DFT results

1. Cu4Br3Cl (P-43m): GFN1-xTB (tight binding) CBM effective mass 0.34 m_e
2. H3IK4 (Pm-3m, cubic): LDA CBM effective mass 0.52 m_e
3. CsSe3Sn (P-1, triclinic): r²SCAN+rVV10 CBM effective mass 0.61 m_e
4. CdGeO6SiZn (R3, rhombohedral): PBEsol CBM effective mass 0.25 m_e
5. InN2Sc (R3m, rhombohedral): MS2 CBM effective mass 0.19 m_e
6. half-Heusler GeHfPt: WC CBM effective mass 0.94 m_e
7. MgO3Zn2 (I-4m2, tetragonal): PBE+U CBM effective mass 0.25 m_e
8. AgScSe2 (P-3m1, trigonal): PBEsol CBM effective mass 0.40 m_e
9. MgO2Zn (P-6m2, hexagonal): optB88-vdW CBM effective mass 0.24 m_e
10. Ar2Hg (P-3m1, trigonal): r²SCAN+D4 CBM effective mass 0.25 m_e
11. SnHfGeSiO8 (Pmmm): PBE CBM effective mass 0.29 m_e
12. hexagonal La2O3 (P-3m1), -3.6% uniaxial strain along [0001], other dimensions held: LDA CBM effective mass 1.20 m_e
13. Na3As-type lithium phosphide: LDA CBM effective mass 0.29 m_e
14. rock-salt sodium bromide, ε_biax = -1% in the (110) plane: PBEsol CBM effective mass 0.31 m_e
15. CsRb3I4 (Pm-3m): PBEsol CBM effective mass 0.33 m_e
16. HfSiC2 (P3m1): PBEsol CBM effective mass 0.34 m_e
17. perovskite barium stannate: r2SCAN CBM effective mass 0.20 m_e; vs observed: BaSnO3 (Pm-3m): electron mass 0.4 m_e (film, 298 K, from thermopower versus carrier density, La-doped, thermopower modulation)
18. CaN2Zn2 (P-3m1, trigonal): PBE CBM effective mass 0.10 m_e
19. ScYN2 (R3m): PBE (remark: doubtful) CBM effective mass 0.92 m_e
20. zinc-blende ZnS, (001) plane strained biaxially by +2.4%, remaining dimensions unchanged: PBEsol CBM effective mass 0.16 m_e; vs observed: unstrained ZnS (zincblende, F-43m): electron mass 0.34 m_e (average mass at zone centre)
21. beta-silicon carbide, ε_biax = +1% in the (001) plane: PBE+D3(BJ) (remark: doubtful: the result may have an error that comes from the set-up or the analysis) CBM effective mass 0.29 m_e; vs observed: unstrained SiC (zincblende, F-43m): electron mass 0.31 m_e
22. ilmenite-type MnNiO3 (R-3): PBEsol CBM effective mass 2.78 m_e
23. cubic cadmium selenide (F-43m, cubic), ε_biax = +2.4% in the (111) plane: PBEsol CBM effective mass 0.05 m_e; vs observed: CdSe (F-43m): electron mass 0.119 m_e (film, doped, 10.5 nm, 4.2 K, cyclotron resonance)
24. ScSbSe2Te (R3m): r²SCAN+D3(BJ) CBM effective mass 0.66 m_e
25. wurtzite zinc oxide, ε_biax = +3.6% in the (0001) plane: r2SCAN CBM effective mass 0.18 m_e; vs observed: unstrained ZnO (hexagonal, P63mc): electron mass 0.27 m_e (300 K)
26. Sc2InN3 (I4/mmm), -0.75% biaxial strain in the (001) plane: PBEsol (remark: doubtful) CBM effective mass 0.26 m_e
27. S5Se3W4 (P3m1, trigonal), ε_biax = -0.5% in the (0001) plane: LDA CBM effective mass 0.48 m_e
28. Ge2TeI2 (R-3m): r2SCAN CBM effective mass 0.62 m_e
29. Cd4P2Se (P4_2/nmc, tetragonal): r2SCAN CBM effective mass 0.06 m_e
30. Au3KS2 (C2/m, monoclinic), ε_[001] = +1.5%, uniaxial: PBE (remark: doubtful: it relaxed to a cell whose proportions differ from the given one's by over 8%) CBM effective mass 0.37 m_e
31. AlN2Sc (Cm, monoclinic), [001] axis strained by +3%, remaining dimensions unchanged: PBEsol CBM effective mass 1.25 m_e
32. ceria (CeO2), (001) plane strained biaxially by +2.25%, remaining dimensions unchanged: LDA (remark: doubtful) CBM effective mass 3.56 m_e